Computed values

Calculations on C3H12AlN (R3m) (under 1 GPa pressure) with r²SCAN+D3(BJ) yield an atomic volume of 8.5 Å³ per atom. Calculations on CaYCuSi3 (Fmmm) with r2SCAN meta-GGA yield a reflectance at a wavelength of 450 nm of 41 %, a reflectance at a wavelength of 550 nm of 46 %, a reflectance at a wavelength of 633 nm of 47 % and a reflectance at a wavelength of 650 nm of 48 %. Calculations on Pd5Au6 (Cmmm) with r2SCAN meta-GGA yield an ε″ (interband, 0.5 eV) of 50, an ε″ (interband, 0.75 eV) of 35, an ε″ (interband, 1 eV) of 33, an ε″ (interband, 1.25 eV) of 29, an ε″ (interband, 1.5 eV) of 22 and an ε″ (interband, 2 eV) of 16. With r2SCAN meta-GGA, we obtain for the Va_Sn–Sb_Sn pair in rutile SnO2 (P42/mnm) (remark: Sb_Sn–v_Sn(+1) can rearrange into a lower defect; the host may rearrange around Sb_Sn–v_Sn(+1); Sb_Sn–v_Sn can rearrange into a lower defect; v_Sn(0) can rearrange into a lower defect; the host may rearrange around v_Sn(0); v_Sn can rearrange into a lower defect) a binding energy Eb ((Sb_Sn-Va_Sn)^+ from Sb_Sn^+ + Va_Sn^0, energy released on pairing) of 0.68 eV. Calculations on LuFeNO (P4/mmm) (spin-parallel state) with rev-vdW-DF2 yield a density of states within about 0.4 eV of the Fermi energy of 0.652 states/eV per atom, a spin polarisation near the Fermi level of -73.53 % and a highest spin magnetic moment among all atomic sites of 3.361 μB. With HSE06 hybrid DFT, we obtain for SnTe2S6 (40-1) (C2/m) (outermost layer S, subsurface Te, from the bulk band edges) a surface electron affinity of 4.79 eV. Calculations on Sb2OS2 (Cmc21) with r²SCAN+rVV10 yield an atomic volume of 21.4 Å³ per atom. As measured, Sb2OS2 (P-1) has a volume of 22.01 Å³/atom (diffraction). Calculations on Sr4Zr3TiO12 (P-1) (temp. 300 K) with r2SCAN meta-GGA yield a volumetric specific heat at constant volume of 2.53 MJ/(m³ K) and a force from third-order IFCs as % of that from second-order IFCs at classical thermal displacements of 14. With r2SCAN meta-GGA, we obtain for Ti2FeCoSi (Imm2) a largest atomic magnetic moment of 1.83 μB, a magnetisation μ0M of 0.24 T, an unsigned degree of spin polarisation at EF of 18 % and an energy of the lowest non-ferromagnetic order relative to the ferromagnetic state of 22 meV per magnetic atom. Calculations on La2Al3Sn3 (Pmmm) with r2SCAN meta-GGA yield a Fermi-level DOS projected onto La 5d orbitals (per eV per La atom) of 0.50, a Fermi-level DOS projected onto La 4f orbitals (per eV per La atom) of 0.16, a Fermi-level DOS projected onto Al 3p orbitals (per eV per Al atom) of 0.34, a Fermi-level DOS projected onto Sn 5s orbitals (per eV per Sn atom) of 0.080 and a Fermi-level DOS projected onto Sn 5p orbitals (per eV per Sn atom) of 0.44. With HSE06 hybrid DFT, we obtain for Sr3WO6 (C2/m) a calculated minimum direct energy gap of 4.64 eV, a calculated band-gap energy (incl. SOC) of 4.41 eV and a calculated lowest direct bandgap including spin-orbit interaction of 4.62 eV. Calculations on CdInSbTe (Pmm2) with r²SCAN+rVV10 yield a ρ of 5.66 g/cm3 and an atomization energy per atom of 2.61 eV/atom. With r2SCAN meta-GGA, we obtain for BaAlGe (P-6m2) a formation energy of -0.57 eV/atom. With r2SCAN meta-GGA, we obtain for CaPt3P (I4mm) a N(EF) with SOC of 0.60 per eV per atom and a SOC-corrected cohesive energy of 5.10 eV/atom. With r2SCAN meta-GGA, we obtain for wurtzite GaP (P63mc) a vibrational Helmholtz free energy at 50 K of 46 meV atom⁻¹, a vibrational Helmholtz free energy at 100 K of 44 meV atom⁻¹, a vibrational Helmholtz free energy at 200 K of 31 meV atom⁻¹, a vibrational Helmholtz free energy at 298 K of 9 meV atom⁻¹, a vibrational Helmholtz free energy at 600 K of -99 meV atom⁻¹ and a vibrational Helmholtz free energy at 1000 K of -300 meV atom⁻¹. With r2SCAN meta-GGA, we obtain for Zr6PtSb2 (P-62m) a ħω_p (intraband, unscreened) of 3.22 eV, a minimum unscreened plasma energy over polarizations of 1.82 eV, a lowest plasmon frequency of 17.14 eV, a solar absorptance αs (opaque) of 44 %, a fraction of daylight transmitted by a 10-nm-thick film of 23 % and a width of the hyperbolic region of 0.00 eV. Calculations on a Ta_V center in alpha-TeVO4 (1 in every 8 substituted) with r2SCAN meta-GGA yield a total magnetization of the cell of 8 μB and a highest spin magnetic moment among all atomic sites of 1.564 μB. Calculations on CaAg3F12 (R-3c) with r2SCAN meta-GGA yield a magnetisation μ0M of 0.044 T and a Fermi-level spin polarization of -100 %. Calculations on Pr on Sr's site in Ruddlesden-Popper Sr2TiO4 (I4/mmm) with HSE06 hybrid DFT (remark: 4f levels left out) yield a (+/0) level relative to the valence band maximum of 3.52 eV and a (+/0) level's depth below the conduction band minimum of 0.00 eV. Calculations on Eu6RuO12 (R-3) with r2SCAN meta-GGA yield a ruthenium electric field gradient (Vzz) of 4.47 ×10²¹ V/m², an electric field gradient asymmetry η at the ruthenium nucleus of 0.00, an unsigned quadrupole coupling constant (QCC) of Ru of 49.7 MHz and a highest NQR transition frequency for Ru of 14.9 MHz. Calculations on a Va_Ba center in high-temperature BaSiO3 with HSE06 hybrid DFT (remark: further charges may be stable) yield a zero-phonon line energy E_ZPL for capture of an electron by the defect with charge -1 of 5.35 eV, a relaxation energy for electron capture in charge state -1 of 1.51 eV, a mean phonon energy of the q → q − 1 electron-capture transition with q = -1 of 75 meV, a classical electron capture barrier for charge state -1 of 2.45 eV, a vertical emission energy for radiative electron capture by the -1 state of 3.84 eV and a luminescence band width at 300 K for capture of an electron by the defect with charge -1 of 0.83 eV. With r2SCAN meta-GGA, we obtain for AgAu14Al (P4/mmm) an ε″ (interband, 3 eV) of 9.2 and an ε″ (interband, 5 eV) of 4.5. With r2SCAN meta-GGA, we obtain for LaTiAsO2 (001) (Cmcm) (outermost layer a half layer of O, subsurface Ti) a work function φ of 3.99 eV. Calculations on Y2HfZrAs4 (P2/m) with r2SCAN meta-GGA yield a volume-normalized absorption cross section of a small nanosphere in water (400–700 nm) of 13 μm²/μm³ and a volume-normalized absorption cross section of a small nanosphere in water (700–1350 nm) of 13 μm²/μm³. Calculations on a Va_Se center in Al2Se3 (Cc) (4a (0.14, 0.42, 0.36), allowed μi giving the lowest defect ΔHf) with r²SCAN+rVV10 with HSE06 band edges yield an E_form (EF at midgap) of 0.83 eV. Calculations on Mg2TaAlB8 (P6/mmm) with AM05 yield a density of states within about 0.4 eV of the Fermi energy of 0.151 states/eV per atom. Calculations on CoAl3O6 (R3) with r²SCAN+U yield a longitudinal e_max of 0.35 C/m2, a maximum longitudinal piezoelectric strain coefficient of 0.9 pC/N, a largest shear piezoelectric modulus d of 1.6 pC/N, a magnitude of the piezoelectric charge constant under hydrostatic pressure of 0.5 pC/N, a largest longitudinal open-circuit electric field per unit uniaxial stress of 11.0 mV m/N and a maximum piezoelectric coupling k² for the thickness mode of 0.3 %. With r2SCAN meta-GGA, we obtain for Ni5CuAl6 (Cmmm) a Ni 3d orbital occupancy per atom of 9.0, a Ni 3d-band center vs. EF (occupied states) of -2.39 eV, a Cu 3d orbital occupancy per atom of 9.7, a Cu 3d-band center vs. EF (occupied states) of -4.23 eV, an Al 3p orbital occupancy per atom of 2.4 and an Al 3p-band center vs. EF (occupied states) of -4.58 eV. With DFT-LDA, we obtain for a two-dimensional structure of NiSe (R-3m) (1-layer) a cleavage energy Ecl of 0.46 J/m². With r2SCAN meta-GGA, we obtain for Sr2AgAu3 (Cm) a ρλ figure of merit along the worst transport axis of 28.1 ×10⁻¹⁶ Ω m². Calculations on UMnAl2 (Cmcm) with r2SCAN meta-GGA yield an atomic volume of 17.2 Å³ per atom. With DD-RSH-CAM, we obtain for a Ni_Mo center in Al2MoO6 (P42/mnm) (remark: further charges may be stable) a (0/−) level relative to the valence band maximum of 0.83 eV, a (0/−) level's depth below the conduction band minimum of 2.22 eV, a (−/2−) level relative to the valence band maximum of 1.84 eV and a (−/2−) level's depth below the conduction band minimum of 1.21 eV.